Calculated properties

| Formula | Symmetry | Case | lab value | Method | Result |
|---|---|---|---|---|---|
| sillenite Bi12SiO20 | - | at a temperature of 300 K | - | r2SCAN meta-GGA | κ_lat 0.85 W/mK; isotopically pure κph 0.86 W/mK; phonon thermal conductivity for a grain size of 100 nm 0.80 W/mK; phonon thermal diffusivity 0.42 mm²/s; CV 2.05 MJ/(m³ K); specific-heat-weighted anharmonic phonon linewidth in percent of frequency 5.4 |
| Sr3CaPtO6 | R-3c | at a temperature of 600 K | - | r2SCAN meta-GGA | κ_lat 2.9 W/mK; isotopically pure κph 2.9 W/mK; phonon thermal conductivity for a grain size of 100 nm 2.4 W/mK; phonon thermal diffusivity 1.0 mm²/s; CV 2.75 MJ/(m³ K); specific-heat-weighted anharmonic phonon linewidth in percent of frequency 3.5 |
| BaNd2O4 | Pnma | at a temperature of 300 K | - | r2SCAN meta-GGA | a-axis phonon thermal conductivity κph 2.2 W/mK; lattice thermal conductivity along the b axis 4.7 W/mK; lattice thermal conductivity along the c axis 2.0 W/mK |
| La6Sb4O12Se3 | Fd-3m | at a temperature of 300 K | - | r2SCAN meta-GGA | κ_lat 1.3 W/mK; isotopically pure κph 1.3 W/mK; phonon thermal conductivity for a grain size of 100 nm 1.1 W/mK; phonon thermal diffusivity 0.66 mm²/s; CV 1.91 MJ/(m³ K); specific-heat-weighted anharmonic phonon linewidth in percent of frequency 4.1 |
| Mg6NiMnO8 | P4/mmm | at 600 K | - | r2SCAN+U | κ_lat 12 W/mK; isotopically pure κph 12 W/mK; phonon thermal conductivity for a grain size of 100 nm 7.1 W/mK; phonon thermal diffusivity 3.0 mm²/s; CV 4.05 MJ/(m³ K); specific-heat-weighted anharmonic phonon linewidth in percent of frequency 3.0 |
| Ca2ZnO3 | Cmc21 | at 300 K | - | r2SCAN meta-GGA | κ_lat 11 W/mK; isotopically pure κph 12 W/mK; phonon thermal conductivity for a grain size of 100 nm 7.4 W/mK; phonon thermal diffusivity 4.9 mm²/s; CV 2.33 MJ/(m³ K); specific-heat-weighted anharmonic phonon linewidth in percent of frequency 2.1 |
| Mg7Si8O22(O2) | C2/m | at a temperature of 600 K | - | r2SCAN meta-GGA | a-axis phonon thermal conductivity κph 1.8 W/mK; lattice thermal conductivity along the b axis 2.3 W/mK; lattice thermal conductivity along the c axis 4.3 W/mK |
| ZnSi64 | P-43m | at a temperature of 300 K | - | r2SCAN meta-GGA | κ_lat 31 W/mK; isotopically pure κph 32 W/mK; phonon thermal conductivity for a grain size of 100 nm 13 W/mK; phonon thermal diffusivity 19 mm²/s; CV 1.66 MJ/(m³ K); specific-heat-weighted anharmonic phonon linewidth in percent of frequency 0.41 |
| Ba2CaB6O12 | R-3 | at a temperature of 300 K | - | r2SCAN meta-GGA | κ_lat 2.0 W/mK; isotopically pure κph 2.0 W/mK; phonon thermal conductivity for a grain size of 100 nm 1.6 W/mK; phonon thermal diffusivity 1.0 mm²/s; CV 2.00 MJ/(m³ K); specific-heat-weighted anharmonic phonon linewidth in percent of frequency 4.8 |
| CsCoScSe3 | Cmcm | at a temperature of 300 K | - | r2SCAN+rVV10 | a-axis phonon thermal conductivity κph 3.4 W/mK; lattice thermal conductivity along the b axis 0.93 W/mK; lattice thermal conductivity along the c axis 2.1 W/mK |
| Sr3AlSb3 | Cmce | at 300 K | thermal conductivity = 1.1 W/(m K) (polycrystal, 297 K, less the electrons' part) | r2SCAN+rVV10 | a-axis phonon thermal conductivity κph 1.4 W/mK; lattice thermal conductivity along the b axis 1.5 W/mK; lattice thermal conductivity along the c axis 1.8 W/mK |
| wurtzite BP | - | at a temperature of 300 K | BP (F-43m): thermal conductivity = 350 W/(m K) (300 K); BP (zincblende, F-43m): thermal conductivity = 4.6 W/(cm K), or 460 W/(m K) | r2SCAN meta-GGA | a-axis phonon thermal conductivity κph 430 W/mK; lattice thermal conductivity along the b axis 430 W/mK; lattice thermal conductivity along the c axis 350 W/mK |
| BaCa4Cu2N4 | P4/ncc | at a temperature of 300 K | - | r2SCAN meta-GGA | κ_lat 3.9 W/mK; isotopically pure κph 4.0 W/mK; phonon thermal conductivity for a grain size of 100 nm 2.7 W/mK; phonon thermal diffusivity 2.1 mm²/s; CV 1.85 MJ/(m³ K); specific-heat-weighted anharmonic phonon linewidth in percent of frequency 1.5 |
| K2Mo2O7 | P-1 | at 300 K | - | r2SCAN meta-GGA | a-axis phonon thermal conductivity κph 0.71 W/mK; lattice thermal conductivity along the b axis 1.1 W/mK; lattice thermal conductivity along the c axis 0.80 W/mK |
| NaHoNiWO6 | P2_1 | at a temperature of 600 K | - | r2SCAN+U | a-axis phonon thermal conductivity κph 2.5 W/mK; lattice thermal conductivity along the b axis 2.6 W/mK; lattice thermal conductivity along the c axis 2.1 W/mK |
| BiGa2Al(BO3)4 | C2 | at a temperature of 300 K | - | r2SCAN meta-GGA | a-axis phonon thermal conductivity κph 6.2 W/mK; lattice thermal conductivity along the b axis 6.5 W/mK; lattice thermal conductivity along the c axis 6.4 W/mK |
| BaAu2GeS4 | I222 | at a temperature of 600 K | - | r2SCAN+rVV10 | a-axis phonon thermal conductivity κph 1.2 W/mK; lattice thermal conductivity along the b axis 0.37 W/mK; lattice thermal conductivity along the c axis 0.63 W/mK |
| MgZn2BeO4 | I-42m | at a temperature of 600 K | - | r2SCAN meta-GGA | κ_lat 12 W/mK; isotopically pure κph 13 W/mK; phonon thermal conductivity for a grain size of 100 nm 8.6 W/mK; phonon thermal diffusivity 3.4 mm²/s; CV 3.65 MJ/(m³ K); specific-heat-weighted anharmonic phonon linewidth in percent of frequency 1.9 |
| Ca2PN3 | Cmce | at a temperature of 300 K | - | r2SCAN meta-GGA | κ_lat 7.4 W/mK; isotopically pure κph 7.4 W/mK; phonon thermal conductivity for a grain size of 100 nm 5.2 W/mK; phonon thermal diffusivity 3.2 mm²/s; CV 2.31 MJ/(m³ K); specific-heat-weighted anharmonic phonon linewidth in percent of frequency 1.4 |
| CuNi2TeO6 | P1 | at a temperature of 600 K | - | r2SCAN+U | κ_lat 4.0 W/mK; isotopically pure κph 4.0 W/mK; phonon thermal conductivity for a grain size of 100 nm 3.0 W/mK; phonon thermal diffusivity 1.1 mm²/s; CV 3.65 MJ/(m³ K); specific-heat-weighted anharmonic phonon linewidth in percent of frequency 3.8 |
| Ca2CuO3 | Immm | at a temperature of 300 K | - | r2SCAN meta-GGA | a-axis phonon thermal conductivity κph 8.9 W/mK; lattice thermal conductivity along the b axis 12 W/mK; lattice thermal conductivity along the c axis 9.4 W/mK |
| Ag2Sc2ZrS6 | P-31m | at 300 K | - | r2SCAN meta-GGA | a-axis phonon thermal conductivity κph 1.1 W/mK; lattice thermal conductivity along the b axis 1.1 W/mK; lattice thermal conductivity along the c axis 0.56 W/mK |
| Ag2InGaS4 | I-4 | at a temperature of 300 K | - | r2SCAN meta-GGA | a-axis phonon thermal conductivity κph 0.83 W/mK; lattice thermal conductivity along the b axis 0.83 W/mK; lattice thermal conductivity along the c axis 0.77 W/mK |
| Ba7Br2Cl12 | P-6 | at a temperature of 300 K | - | r2SCAN+rVV10 | κ_lat 0.45 W/mK; isotopically pure κph 0.45 W/mK; phonon thermal conductivity for a grain size of 100 nm 0.42 W/mK; phonon thermal diffusivity 0.34 mm²/s; CV 1.33 MJ/(m³ K); specific-heat-weighted anharmonic phonon linewidth in percent of frequency 7.0 |